Calculated properties

Q: What does PBEsol+DMFT at 600 K with U = 5.7 eV and a fixed double counting, paramagnetic give for TaMnB3 (Cmcm) (u: 5.7, double counting: fixed, kelvin: 600)?
A: The band gap of the paramagnetic state from DMFT is 0.0 eV, the largest long-lived local moment along one axis in paramagnetic DMFT is 1.5 μ_B and the largest instantaneous local magnetic moment along one axis from DMFT is 2.35 μ_B.

Q: What does r²SCAN give for TaTeI (R3m)?
A: The mass density is 8.35 g/cm^3, the energy above the convex hull of competing phases is 119 meV per atom and the energy of cohesion is 4.20 eV atom⁻¹.

Task: estimate the rev-vdW-DF2 result for boron nitride (Fmm2).
Answer: cell volume per atom 9.0 Å3/atom
In the lab, BN (F-43m) shows a volume of 5.91 Å³/atom (diffraction).

Q: What does the free ion's multiplets give for URu2Si2 (I4/mmm)?
A: The theoretical free-ion effective moment per f ion at 300 K is 3.7 μ_B.

Q: What does r²SCAN give for Cu3Au-type Pd3Sn (with the lattice vectors of Pd3Pb)?
A: The calculated band gap is 0.00 eV.

Task: estimate the GGA-PBEsol result for lutetium orthoaluminate (R-3).
Answer: mass density 7.44 g/cm^3
As measured, LuAlO3 (perovskite, Pnma) has a density of 8.34 g/cm³ (single crystal).

Task: estimate the GGA-PBEsol result for B3 beryllium selenide (+2.4% axial strain along [110] at fixed cross-section).
Answer: calculated band gap 2.37 eV
In the lab, unstrained BeSe (F-43m) shows a band gap of 4.2 eV.

Task: estimate the r²SCAN result for cubic perovskite lanthanum aluminium oxide.
Answer: mass density 6.54 g/cm^3 and energy of cohesion 6.82 eV atom⁻¹
Measurements on LaAlO3 (rhombohedral perovskite, R-3c) find a density of 6.51 g/cm³.